{"formula": "rutile vanadium dioxide (VO2)", "case": "+1.5% shear strain between [110] and [001]", "xc": "PBEsol+DMFT", "electronic specific heat coefficient [mJ/(mol K²)]": 20.922}
{"formula": "Mn3Ni", "sg": "Pm-3m", "xc": "PBEsol+DMFT", "electronic specific heat coefficient [mJ/(mol K²)]": 25.152}
{"formula": "NbZr3C2N2", "sg": "Cmmm, #65", "case": "on the lattice of HfZr3C2N2", "xc": "PBEsol+DMFT", "electronic specific heat coefficient [mJ/(mol K²)]": 6.776}
{"formula": "SrRu2As2", "sg": "I4/mmm", "xc": "PBEsol+DMFT", "electronic specific heat coefficient [mJ/(mol K²)]": 4.450, "expt.": "Sommerfeld coefficient 4.1 mJ/(mol K²) (below 8 K, from the heat capacity, on a polycrystal)"}
{"formula": "MgScNiCu", "sg": "F-43m, #216", "xc": "PBEsol+DMFT", "electronic specific heat coefficient [mJ/(mol K²)]": 6.972}
{"formula": "Cr8B3C", "sg": "C2, #5", "xc": "PBEsol+DMFT", "electronic specific heat coefficient [mJ/(mol K²)]": 32.50}
{"formula": "TaVPt6", "sg": "Cmmm, #65", "case": "+0.8% biaxial strain in the (001) plane", "xc": "PBEsol+DMFT", "electronic specific heat coefficient [mJ/(mol K²)]": 17.016}
{"formula": "RuCoAl", "sg": "Cmcm, #63", "xc": "PBEsol+DMFT", "electronic specific heat coefficient [mJ/(mol K²)]": 43.56}
{"formula": "molybdenum diarsenide (MoAs2)", "sg": "Cmc21, #36", "case": "+1% biaxial strain in the (001) plane", "xc": "PBEsol+DMFT", "electronic specific heat coefficient [mJ/(mol K²)]": 1.833}
{"formula": "V2GaSi", "sg": "P63/mmc, #194", "xc": "PBEsol+DMFT", "electronic specific heat coefficient [mJ/(mol K²)]": 12.776}
{"formula": "Cr3Fe", "sg": "Cmcm", "case": "-1.6% biaxial strain in the (001) plane", "xc": "PBEsol+DMFT", "electronic specific heat coefficient [mJ/(mol K²)]": 44.72}
{"formula": "Cd2InVAs4", "sg": "I-4, #82", "case": "+1.5% biaxial strain in the (001) plane, other dimensions held", "xc": "PBEsol+DMFT", "electronic specific heat coefficient [mJ/(mol K²)]": 1.512}
{"formula": "CoAg3Zn4", "sg": "P4/mmm, #123", "case": "(110) face, 6.0 Å film", "xc": "PBEsol+DMFT", "electronic specific heat coefficient [mJ/(mol K²)]": 24.792}
{"formula": "Ti3CAs", "sg": "Cmcm", "xc": "PBEsol+DMFT", "electronic specific heat coefficient [mJ/(mol K²)]": 5.940}
{"formula": "Ba2PtFeZn6", "sg": "Fm-3m, #225", "xc": "PBEsol+DMFT", "electronic specific heat coefficient [mJ/(mol K²)]": 16.34}
{"formula": "Sc3FeO", "sg": "Pm-3m", "xc": "PBEsol+DMFT", "electronic specific heat coefficient [mJ/(mol K²)]": 73.95}
{"formula": "Nb2Mn3Si", "sg": "R-3m", "xc": "PBEsol+DMFT", "electronic specific heat coefficient [mJ/(mol K²)]": 60.78}
{"formula": "Ca3PdGa3Ge2", "sg": "P-62m, #189", "case": "+1% biaxial strain in the (0001) plane", "xc": "PBEsol+DMFT", "electronic specific heat coefficient [mJ/(mol K²)]": 7.281}
{"formula": "Re13Fe3", "sg": "Amm2, #38", "case": "on the lattice of Mn13Fe3", "xc": "PBEsol+DMFT", "electronic specific heat coefficient [mJ/(mol K²)]": 28.77}
{"formula": "Ta2VC3", "sg": "P4/mmm, #123", "xc": "PBEsol+DMFT", "electronic specific heat coefficient [mJ/(mol K²)]": 6.846}
{"formula": "Zr3Ti3CoSeS", "sg": "P-6, #174", "xc": "PBEsol+DMFT", "electronic specific heat coefficient [mJ/(mol K²)]": 16.101}
{"formula": "Al4PtNi", "sg": "P2/m, #10", "xc": "PBEsol+DMFT", "electronic specific heat coefficient [mJ/(mol K²)]": 5.556}
{"formula": "B11 TiAg", "sg": "P4/nmm", "case": "+1.6% uniaxial strain along [110]", "xc": "PBEsol+DMFT", "electronic specific heat coefficient [mJ/(mol K²)]": 1.784}
{"formula": "La2CoPtGe4", "sg": "Amm2, #38", "case": "(010) face, 6.4 Å film", "xc": "PBEsol+DMFT", "electronic specific heat coefficient [mJ/(mol K²)]": 24.576}
{"formula": "NbSe4", "sg": "P4/mcc, #124", "xc": "PBEsol+DMFT", "electronic specific heat coefficient [mJ/(mol K²)]": 2.580}
{"formula": "HfV4W", "sg": "F-43m, #216", "xc": "PBEsol+DMFT", "electronic specific heat coefficient [mJ/(mol K²)]": 33.150}
{"formula": "CrZn3Ir5", "sg": "Imm2, #44", "xc": "PBEsol+DMFT", "electronic specific heat coefficient [mJ/(mol K²)]": 27.144}
{"formula": "Co2Al3RuCu2", "sg": "I4mm, #107", "xc": "PBEsol+DMFT", "electronic specific heat coefficient [mJ/(mol K²)]": 31.752}
{"formula": "NbW4Mo", "sg": "C2/m", "xc": "PBEsol+DMFT", "electronic specific heat coefficient [mJ/(mol K²)]": 5.736}
{"formula": "vanadium phosphide (VP)", "sg": "P-6m2, #187", "xc": "PBEsol+DMFT", "electronic specific heat coefficient [mJ/(mol K²)]": 1.690}
{"formula": "Hf2MoPb", "sg": "P4/mmm, #123", "xc": "PBEsol+DMFT", "electronic specific heat coefficient [mJ/(mol K²)]": 4.276}
{"formula": "Cs2NiH5", "sg": "P4/mmm, #123", "xc": "PBEsol+DMFT", "electronic specific heat coefficient [mJ/(mol K²)]": 1.520}